First-principles data

Formula & Space group & System & Theory & Remark & Result & expt. \\
\hline
zinc-blende BeS(110) surface & F4̄3m, cubic & thickness t = 20.7 Å & DFT-PBE & - & surface ionization energy 6.46 eV & - \\
Ga₃TeS₂ & - & isolated sheet & DFT (LDA) & - & ionization energy 5.74 eV & - \\
GaSe & P-6m2 & sheet, 1 layer & PBEsol+D3(BJ) & - & surface ionization energy 5.65 eV & GaSe (P-6m2): surface ionisation energy = 5.4 eV (ultraviolet photoemission in ultrahigh vacuum) \\
InGaTe₂ & - & isolated sheet & MS2 & doubtful & ionization energy 5.53 eV & - \\